Computed values

CsCl-type CoAl (+2.25% uniaxial strain along [110]) was studied in BLYP, where its volume per atom equals 12.1 A^3/atom.
cubic KTaO<sub>3</sub> was studied in DFT-PBEsol, where its volume per atom equals 12.7 A^3/atom. When KTaO3 (Pm-3m) is measured, the volume is 12.69 Å³/atom (298 K, diffraction).
Within rev-vdW-DF2, osbornite (TiN) is found to have a volume per atom of 9.5 A^3/atom. Experimentally, it has a volume of 9.51 Å³/atom (diffraction).
Within DFT-PBE, NbWV<sub>2</sub>O<sub>8</sub> [P2/m, No. 10] (+2% uniaxial strain along [100]) is found to have a volume per atom of 11.1 A^3/atom.
LiAgFe<sub>2</sub>Te<sub>4</sub> [Pm, No. 6] was studied in DFT-r2SCAN, where its volume per atom equals 29.4 A^3/atom.
antifluorite Rb<sub>2</sub>Te was studied in WC, where its volume per atom equals 50.2 A^3/atom.
Within DFT-r2SCAN, Cs<sub>2</sub>SnSbAs [Ima2, No. 46] is found to have a volume per atom of 44.5 A^3/atom.
Lu<sub>3</sub>InO<sub>6</sub> [R3, No. 146] was studied in DFT-HSE06, where its volume per atom equals 13.5 A^3/atom.
Within r2SCAN+U, YCrTeO6 [P-31c] is found to have a volume per atom of 12.3 A^3/atom.
Ca(N<sub>3</sub>)<sub>2</sub> [I422, No. 97] was studied in DFT-r2SCAN, where its volume per atom equals 13.2 A^3/atom.
Within DFT-r2SCAN, Cs<sub>2</sub>Ti<sub>2</sub>Sb<sub>2</sub>O [C2/m, No. 12] is found to have a volume per atom of 32.4 A^3/atom.
KHfSe<sub>2</sub> [R-3m, No. 166] was studied in DFT-r2SCAN, where its volume per atom equals 25.0 A^3/atom.
LiNiSi<sub>2</sub> [Cmcm, No. 63] was studied in DFT-PBE, where its volume per atom equals 13.1 A^3/atom.
Within DFT-PBEsol, tetragonal GeO<sub>2</sub> (-0.5% biaxial strain in the (001) plane) is found to have a volume per atom of 9.3 A^3/atom. In the lab, unstrained GeO2 (P42/mnm) shows a volume of 9.22 Å³/atom (diffraction).
Within DFT-r2SCAN, dolomite CaMg(CO3)2 [R-3] is found to have a volume per atom of 10.6 A^3/atom. Measurements on it find a volume of 10.69 Å³/atom (diffraction).
Within DFT-r2SCAN, Ca<sub>3</sub>SnS<sub>5</sub> [C2/m, No. 12] is found to have a volume per atom of 25.2 A^3/atom.